Simulation summary

## Ti3Ta3Si2B in P-62m, no spin
r²SCAN results
volume per atom: 15.1 A^3/atom

## hexagonal As4Ga3LiMg in P63mc
HSE06+D3 results
ΔEf: -0.50 eV per atom

## tetragonal AsRhRu in P4/nmm
r²SCAN results
magnetization M: 0.00 μB per atom

## tetragonal InNaSnTe4 in I-4
r²SCAN results
magnetization M: 0.00 μB per atom

## trigonal Cu2IrRh in P3m1
GGA-PBEsol results
mass per unit volume: 13.67 g/cm^3
mean nearest-neighbour distance: 2.568 Å
unit-cell edge length a: 2.647 Å
c-axis length: 8.449 Å
average first-shell bond length around the Cu site: 2.589 Å

## orthorhombic B4Be2Ti5 in Immm
r²SCAN results
shear modulus: 155 GPa
modulus of elasticity: 357 GPa

## tetragonal CuPdPtZn in P4/mmm
r²SCAN results
mass per unit volume: 13.14 g/cm^3
E_compound − E_competing phases: 3 meV atom⁻¹
E_coh: 4.20 eV per atom
DOS at the Fermi level: 0.17 per eV per atom

## monoclinic BiO2Rb in C2/c
r²SCAN+rVV10 results
ΔEf: -1.51 eV per atom

## triclinic BiF4HgSn2 in P-1
r²SCAN results
magnetization M: 0.00 μB per atom

## Ag2BrCl in Amm2
HSE06 with spin-orbit coupling results
theoretical energy gap: 1.89 eV

## HfSnS4 in I-4
GGA-PBEsol results
K0: 11 GPa

## monoclinic LiN3Zr2 in C2/m
r²SCAN results
high-frequency dielectric constant: 9.22
wavenumber of the softest optical phonon: 74 cm-1
highest optical phonon frequency for q → 0 including the nonanalytic term: 665 cm-1
largest principal refractive index: 3.09
max. principal BEC of Zr: 9.35 e

## cubic LiLuNiSn in F-43m
r²SCAN+rVV10 results
DOS effective mass of electrons mde: 4.20 mₑ
electron effective mass in the lightest direction: 0.73 mₑ
maximum directional electron effective mass: 0.73 mₑ
interband spacing to the next-higher band at the electron band edge: 1.91 eV
DOS effective mass md* for holes: 1.69 mₑ
mh* along the lightest direction: 0.30 mₑ

## ZnSe:Ag ([Ag] = 10^17 cm⁻³, growth temperature 800 °C, anion share 0)
VASP (PBEsol with hybrid band edges) results
remark: in holes, at the solubility limit
log10 of the doping limit in cm⁻³: 12.34

## cubic cadmium(II) selenide (CdSe) in Fm-3m
GGA-PBE results
volume per atom: 23.9 A^3/atom
lab value: CdSe (P63mc): volume 28.05 Å³/atom (diffraction)

## rhombohedral LiSe2Y in R-3m
r²SCAN+rVV10 results
ΔEf: -1.98 eV per atom

## GaSe in P-6m2
HSE results
theoretical energy gap: 1.60 eV
lab value: band gap 2.0 eV (300 K)

## cubic thorium dodecaboride (ThB12) in Fm-3m
r²SCAN results
majority-minus-minority spin polarisation of the current: 0.0 %
minimum plasma frequency over all directions: 5.89 eV
ωp (maximum over directions): 5.89 eV
ρ × λ: 13.9 10⁻¹⁶ Ω m²
ρλ along the best axis: 13.9 10⁻¹⁶ Ω m²
product of bulk resistivity and mean free path along the least favourable axis: 13.9 10⁻¹⁶ Ω m²

## hexagonal Cd3SeTe2 in P63mc
r²SCAN results
remark: doubtful: it includes the strain energy of another functional's geometry
energy per atom referenced to the P3m1-ordered phase with 33% unlike pairs: 0.008 meV atom⁻¹

## cubic Br3ITl4 in Im-3m
r²SCAN, of the electrons alone results
birefringence Δn: 0.000
refractive index (RI): 2.432

## LaRh2P2 in I4/mmm
GGA-PBE results
E_compound − E_competing phases: 60 meV atom⁻¹

## trigonal CdSi2 in P-3m1
PET-OMat-S (machine-learned potential) results
volume per atom: 20.4 A^3/atom

## tetragonal Al2CaSe4 in I-4
PET-OMAD-S (machine-learned potential) results
remark: without LO-TO splitting
highest phonon wavenumber at q = 0 (without LO–TO splitting): 382 cm-1

## perovskite YGaO3 in Pnma
DD-r²SCANH with spin-orbit coupling results
theoretical energy gap: 6.94 eV

## orthorhombic GeKO4Rh in Pnma
r²SCAN results
volume per atom: 13.9 A^3/atom

## orthorhombic F6TiY in Immm
r²SCAN+U results
magnetization M: 0.12 μB per atom

## monoclinic tungsten diarsenide (WAs2) in C2/m, on the lattice of NbAs2
GGA-PBEsol results
mean nearest-neighbour distance: 2.600 Å
average distance from the W site to its 11 nearest neighbors: 2.832 Å

## WCu2Pt in P4/mmm
GGA-PBEsol results
remark: doubtful
phonon contribution to the basal-plane electrical resistivity at room temperature: 53.58 micro-ohm cm
c-axis resistivity due to electron-phonon scattering at room temperature: 137.4 micro-ohm cm
electron-phonon coupling strength λ: 1.560
electronic mean free path at room temperature: 1.279 nm

## trigonal CdLaLiSb2 in P3m1
r²SCAN results
ΔEf: -0.90 eV per atom

## tetragonal BaBr6Ra2 in I4/mmm
HSE results
theoretical direct band gap: 5.74 eV

## rhombohedral Ni3S2Ti2 in R-3m
GGA-PBE results
volume per atom: 13.6 A^3/atom

## cubic F3Mg3N in Pm-3m, +2.4% biaxial strain in the (111) plane, other dimensions held
GW (G₀W₀@PBE) results
theoretical minimum direct energy gap: 5.927 eV